First-principles data

Ti2NP in R3m, #160 by MACE-MPA-0 (machine-learned potential) (remark: without LO-TO splitting) => highest phonon wavenumber at q = 0 (without LO–TO splitting) 448 cm⁻¹
MgHfAs2 in R-3m, #166 by SevenNet-l3i5 (machine-learned potential) (remark: without LO-TO splitting) => highest phonon wavenumber at q = 0 (without LO–TO splitting) 207 cm⁻¹
ZnGeF4 in P-1, #2 by r2SCAN+rVV10 (remark: without LO-TO splitting) => highest phonon wavenumber at q = 0 (without LO–TO splitting) 548 cm⁻¹
BaCu2Ge3O9·H2O in Cmcm, #63 by r2SCAN meta-GGA (remark: without LO-TO splitting) => highest phonon wavenumber at q = 0 (without LO–TO splitting) 3410 cm⁻¹
CuGa2AsSe2 in I-4m2 by PET-MAD-S 1.6 (machine-learned potential) (remark: without LO-TO splitting) => highest phonon wavenumber at q = 0 (without LO–TO splitting) 263 cm⁻¹
CaAu4In2 in I4/mmm, #139 by PET-OMAD-S (machine-learned potential) (remark: without LO-TO splitting) => highest phonon wavenumber at q = 0 (without LO–TO splitting) 219 cm⁻¹
PtAu in Pmma by r2SCAN meta-GGA (remark: without LO-TO splitting) => highest phonon wavenumber at q = 0 (without LO–TO splitting) 166 cm⁻¹
SrFe2Sb2 in P-3m1, #164, lattice fixed to that of SrMn2Sb2 by PET-OMat-S (machine-learned potential) (remark: doubtful: it relaxed to a cell whose proportions differ from the given one's by over 8%; without LO-TO splitting) => highest phonon wavenumber at q = 0 (without LO–TO splitting) 210 cm⁻¹
CsCl-type PdAl, -1.2% equibiaxial strain in (001) by SG4 (remark: doubtful: the k-mesh, or the interpolation on it, may be too coarse; without LO-TO splitting) => highest phonon wavenumber at q = 0 (without LO–TO splitting) 249 cm⁻¹
Cu2SnTe3 in Imm2, +1.6% biaxial strain in the (001) plane by PET-MAD-S 1.6 (machine-learned potential) (remark: without LO-TO splitting) => highest phonon wavenumber at q = 0 (without LO–TO splitting) 181 cm⁻¹
HgCd4Te5 in R3m, #160 by r2SCAN meta-GGA (remark: without LO-TO splitting) => highest phonon wavenumber at q = 0 (without LO–TO splitting) 157 cm⁻¹
Ni3In2Se2 shandite, under 4 GPa pressure by SevenNet-0 (machine-learned potential) (remark: without LO-TO splitting) => highest phonon wavenumber at q = 0 (without LO–TO splitting) 332 cm⁻¹
CdTl4P4S in R3m, at 1.5 GPa by r2SCAN meta-GGA (remark: without LO-TO splitting) => highest phonon wavenumber at q = 0 (without LO–TO splitting) 317 cm⁻¹
SrCu5 in F-43m, #216, lattice fixed to that of SrAu5 by PET-OMAD-S (machine-learned potential) (remark: without LO-TO splitting) => highest phonon wavenumber at q = 0 (without LO–TO splitting) 120 cm⁻¹
wurtzite cadmium sulfide in P6_3mc, #186 by HSE06 hybrid DFT (remark: without LO-TO splitting) => highest phonon wavenumber at q = 0 (without LO–TO splitting) 296 cm⁻¹; vs experimental value: CdS (F-43m): highest zone-centre phonon 246 cm⁻¹ (film, 4.1 nm, 100 K, in situ resonant Raman)
calcium uranate in R-3m, #166 by r2SCAN meta-GGA (remark: without LO-TO splitting) => highest phonon wavenumber at q = 0 (without LO–TO splitting) 690 cm⁻¹; vs experimental value: highest zone-centre phonon 695 cm⁻¹ (powder, micro-Raman spectroscopy)
L12 trinickel aluminide, -0.8% equibiaxial strain in (001) by MACE-MPA-0 (machine-learned potential) (remark: without LO-TO splitting) => highest phonon wavenumber at q = 0 (without LO–TO splitting) 308 cm⁻¹
BaCdCu2Zn in I-4m2 by SevenNet-l3i5 (machine-learned potential) (remark: without LO-TO splitting) => highest phonon wavenumber at q = 0 (without LO–TO splitting) 137 cm⁻¹
magnesium oxide in R3m, #160, lattice fixed to that of ZnO by MACE-MPA-0 (machine-learned potential) (remark: without LO-TO splitting) => highest phonon wavenumber at q = 0 (without LO–TO splitting) 582 cm⁻¹; vs experimental value: unstrained MgO (rocksalt, Fm-3m): highest zone-centre phonon 401 cm⁻¹ (powder, IR absorption)
ScNi4As2 in P4_2/mnm, #136 by r2SCAN meta-GGA (remark: without LO-TO splitting) => highest phonon wavenumber at q = 0 (without LO–TO splitting) 300 cm⁻¹
TlNiInF6 in P312, #149 by GGA-PBEsol (remark: doubtful: two programs disagree under PBEsol; without LO-TO splitting) => highest phonon wavenumber at q = 0 (without LO–TO splitting) 457 cm⁻¹
Mg3Cd2ZnSe6 in P-4m2, #115 by GGA-PBEsol (remark: without LO-TO splitting) => highest phonon wavenumber at q = 0 (without LO–TO splitting) 322 cm⁻¹
kesterite-type CZTS, +2.4% equibiaxial strain in (001) by r2SCAN meta-GGA (remark: without LO-TO splitting) => highest phonon wavenumber at q = 0 (without LO–TO splitting) 333 cm⁻¹; vs experimental value: unstrained Cu2ZnSnS4 (I-4): highest zone-centre phonon 352 cm⁻¹ (single crystal, polarised Raman scattering)
Ba3MoO6 in C2/m, #12, +1% equibiaxial strain in (010) by r2SCAN meta-GGA (remark: without LO-TO splitting) => highest phonon wavenumber at q = 0 (without LO–TO splitting) 753 cm⁻¹